r2SCAN+U gives Cs2RbCo2F7 [Imm2, No. 44] an E_above_hull of 3 meV atom⁻¹ and a ρ of 4.96 g/cm3. r2SCAN predicts that Zr8Ru3Zn [P4/mmm, No. 123] has an E_f of -0.39 eV/atom. r2SCAN gives Sr2Au4ZnGaIn2 [C222] a volume per atom of 23.2 Å3/atom. HSE06 predicts that a N-for-O substitution in ordered In0.25Ga1.75O3 [P-1, No. 2] (site 2i at 0.46 0.19 0.97) has a trap level Et − Ev (+/0) of 1.06 eV, a trap depth Ec − Et (+/0) of 2.87 eV, a trap level Et − Ev (0/-) of 1.63 eV and a trap depth Ec − Et (0/-) of 2.31 eV. B3LYP predicts that BaHgSe2 [Pmc2_1, No. 26] (on the r2SCAN+rVV10 structure) has a theoretical minimum direct band gap of 1.93 eV. Measurements on it find a band gap of 1.56 eV (optical diffuse reflectance spectroscopy). r2SCAN+U gives BaGe2VO6 [C2/c] an E_f of -2.31 eV/atom. r2SCAN gives B2 ScIr [Pm-3m, No. 221] an ε2 at 0.5 eV excluding the intraband (Drude) term of 98, an ε2 at 0.75 eV excluding the intraband (Drude) term of 78, an ε2 at 1 eV excluding the intraband (Drude) term of 74, an ε2 at 1.25 eV excluding the intraband (Drude) term of 41, an ε2 at 1.5 eV excluding the intraband (Drude) term of 25 and an ε2 at 2 eV excluding the intraband (Drude) term of 12. r2SCAN gives ordered Cu2Cd0.5Zn0.5GeO4 [P1, No. 1] (remark: no self-trapped carrier was found) a self-trapping energy EST for electrons of 0.00 eV. r2SCAN+rVV10 gives the (110) surface plane of P4O6 (phosphorus(III) oxide) [P2_1/m, No. 11] a surface energy per unit area of 0.14 J/m². r2SCAN+rVV10 predicts that Rb2LiRhBr6 [P-3m1] has a mean net atomic charge of Rb from Bader analysis of 0.87 e, a mean net atomic charge of Li from Bader analysis of 0.90 e, a mean net atomic charge of Rh from Bader analysis of 0.71 e and a mean net atomic charge of Br from Bader analysis of -0.56 e. PBEsol predicts that a (110) surface slab of SrCd2 (about 11 Å thick, with Zn for the outermost Cd) has an average distance from each atom to its closest neighbor of 2.941 Å, a separation of the outermost nuclei along the surface normal of 9.116 Å and a nearest-neighbour distance from a substitution site to the rest of the slab of 2.670 Å. r2SCAN + SOC gives negative charge carriers (e⁻) in LaCuTeS [P2_1/c, No. 14] (remark: The undoped crystal's own electrons and holes change the coefficient by 10 μV/K or more up to 10¹⁸ per cm³ at 600 K and up to 10¹⁹ at 900 K, and the second set's often at heavier doping and lower temperature too. Those values hang on the gap, and on giving electrons and holes the same relaxation time. r2SCAN usually makes a gap too narrow. HSE06 gives these bands a gap of 0.87 eV) a (PF/τ)_max (300 K) of 4.2 ×10¹⁰ W/(m K² s), a (PF/τ)_max (600 K) of 11 ×10¹⁰ W/(m K² s) and a (PF/τ)_max (900 K) of 18 ×10¹⁰ W/(m K² s). SOGGA gives Bi3Se4 [R-3m, No. 166] an electronic density of states near the Fermi level (within about 0.2 eV) of 0.379 states/eV per atom. r2SCAN predicts that largely disordered Ca3Hf/a-ZrO2, with 2 O/nm² at the interface (remark: a learned potential made the glass) has a Φm,vac (separated metal slab) of 2.946 eV and a work of separation W_sep without relaxation of 4.152 J/m². r2SCAN+rVV10 with HSE06 band edges predicts that tetragonal MgF2(101) grown on orthorhombic Ca2SnO4(010) has a VBO (film relative to the substrate) of -3.39 eV and a CBO (film relative to the substrate) of 1.76 eV. HSE06 + SOC predicts that valence-band holes in AgRhS2 [R-3m, No. 166] has a Seebeck coefficient (1e+21 cm⁻³ doping, 600 K) of 173 μV/K. r2SCAN+rVV10 predicts that C5H5NICl (pyridine iodine monochloride) [P2_1/m, No. 11] has a ΔE(VB1–VB2) of 0.00 eV. HSE06 gives a VRhSb(110) slab [F-43m, No. 216] (6.4 Å film) a magnetization M of 0.38 μB per atom. r2SCAN+rVV10 predicts that Sr8RhCu2 [C2/m] has a volume per atom of 41.9 Å3/atom. r2SCAN gives a Mg2InTaO6(0001) slab [R3, No. 146] (remark: may be polar) a surface energy per unit area of 1.38 J/m². r2SCAN+rVV10 predicts that C10H13ClN2O4 [P2_1, No. 4] has an E_above_hull of 299 meV atom⁻¹, a cohesive energy Ec of 4.62 eV/atom and a ρ of 1.51 g/cm3. HSE06 predicts that LaPdPtGe2 [C2, No. 5] (remark: doubtful: it includes the strain energy of another functional's geometry) has a total energy with respect to the I-4m2-ordered phase of 0.642 meV atom⁻¹. r2SCAN gives Zr2Ni4GaSb [P-3m1, No. 164] (remark: metallic, and in good metals electrons carry most of the heat) a bulk/shear modulus ratio of 2.19, a longitudinal elastic wave velocity (vl) of 5.58 km s⁻¹, a S-wave velocity VS of 2.97 km s⁻¹, a Debye velocity of 3.32 km s⁻¹, a T_Debye of 400 K and an amorphous limit of the lattice thermal conductivity of 1.0 W m⁻¹ K⁻¹. r2SCAN + SOC predicts that valence-band holes in thortveitite-type scandium pyrosilicate has a Seebeck coefficient (1e+18 cm⁻³ doping, 600 K) of 814 μV/K, a Seebeck coefficient (1e+19 cm⁻³ doping, 600 K) of 616 μV/K, a Seebeck coefficient (1e+20 cm⁻³ doping, 600 K) of 418 μV/K and a Seebeck coefficient (1e+21 cm⁻³ doping, 600 K) of 228 μV/K. r2SCAN + SOC predicts that NbCo4Ga [F-43m, No. 216] has a spin part of the magnetisation of 0.93 T. r2SCAN+U gives Tl3ZnMn2F9 [P-3m1] an ab-plane effective electron mass of 0.50 mₑ and an electron effective mass along [001] of 0.49 mₑ. HSE06 + SOC predicts that electrons in KB5O6(OH)4·2H2O [Aea2] has a Seebeck coefficient (1e+18 cm⁻³ doping, 300 K) of -427 μV/K, a Seebeck coefficient (1e+19 cm⁻³ doping, 300 K) of -234 μV/K and a Seebeck coefficient (1e+20 cm⁻³ doping, 300 K) of -79 μV/K. r2SCAN+U gives sarcopside-type Ni3(PO4)2 [P21/c] (at 300 K) a percentage ratio of third-order to harmonic forces under classical thermal sampling of 13, a Γ_4ph as a percentage of Γ_total for heat-carrying phonons of 4 and a tunnelling contribution as a percentage of thermal conductivity of 4. r2SCAN predicts that Ce3Ni4Si4 [Immm, No. 71] has an E_f of -0.78 eV/atom. PBEsol gives SnMgSSe [P-4m2] (remark: without LO-TO splitting) a maximum zone-center phonon frequency (no LO-TO splitting) of 306 cm-1. r2SCAN gives Cs2AuPO4 [C2/m, No. 12] a volume per atom of 22.6 Å3/atom. r2SCAN + SOC gives valence-band holes in K2ZnTe2 [Ibam, No. 72] a Seebeck coefficient (1e+18 cm⁻³ doping, 300 K) of 558 μV/K, a Seebeck coefficient (1e+19 cm⁻³ doping, 300 K) of 363 μV/K, a Seebeck coefficient (1e+20 cm⁻³ doping, 300 K) of 189 μV/K and a Seebeck coefficient (1e+21 cm⁻³ doping, 300 K) of 64 μV/K.